DFT results

RbPd2F5 (Imma, no. 74) by r²SCAN+rVV10 -> atomic volume 15.8 Å³ per atom
C (Fd-3m, no. 227) by DFT (LDA) -> atomic volume 5.5 Å³ per atom [measured: volume 5.67 Å³/atom (diffraction)]
Ca3PCl3 (Pm-3m) by r²SCAN+rVV10, averaged at 300 K -> ⟨m_h*⟩ 0.61 m_0
KPbVO4 (Ama2, no. 40) by DFT-r2SCAN -> atomic volume 17.1 Å³ per atom
InB2N3 (P3m1, no. 156) by PET-OMAD-S (machine-learned potential) (remark: without LO-TO splitting) -> highest-frequency Γ mode without LO–TO splitting 1193 cm-1
SrSe7O15 (Pm, no. 6) by r²SCAN+rVV10 -> atomic volume 14.5 Å³ per atom
beta-CuPd by DFT-PBEsol -> ρ 10.87 g/cm3, nearest-neighbor distance averaged over all atoms 2.565 Å, unit cell dimension a 2.961 Å, average of the 8 shortest interatomic distances from the Cu site 2.565 Å [measured: a = 2.99 Å (CsCl type)]
LiZr2Te3 (R3m, no. 160) by DFT-r2SCAN -> formation energy -1.07 eV/atom
Li2Hg2Te3 (Imm2), temperature: 300, carriers: electrons, doping: 19 by strained cells' stresses (r²SCAN+rVV10) -> longitudinal elastic modulus (AMSET input) 46 GPa
Rh2CdIn (P4/mmm, no. 123) by DFT-r2SCAN -> formation energy -0.38 eV/atom
NiAl2GeO6 (R3, no. 146) by r²SCAN+U -> calculated lowest direct bandgap 4.44 eV
Ag2FeO3 (C2/m, no. 12) by r²SCAN+U -> ρ 6.78 g/cm3, decomposition energy (negative if stable) 40 meV atom⁻¹
Li2Pd2Al (R-3m, no. 166) by DFT-r2SCAN -> ρ 6.08 g/cm3, decomposition energy (negative if stable) 35 meV atom⁻¹, cohesive energy E_c 3.60 eV/atom, N(E_F) 0.33 per eV per atom
Ta2CSi (Pmm2), on the lattice of W2CSi by DFT-r2SCAN -> DOS within ~0.2 eV of E_F 0.528 states/eV per atom, mean carrier speed at the Fermi energy 3.823 10⁵ m/s, ħω_p (directional average) 4.484 eV, ⟨ρλ⟩ (orientational average) 10.98 10⁻¹⁶ Ω m²
cubic CdTe, (001) in-plane biaxial strain of +2% by PET-MAD-S 1.6 (machine-learned potential) -> energy difference ΔE with respect to the unstrained lattice 2.477 meV atom⁻¹, mean biaxial stress (tension positive) 0.637 GPa
normal spinel Mg2SnO4 by PBE+D3 (remark: doubtful) -> direction-averaged hole mass m_h (harmonic mean) 0.766 m_0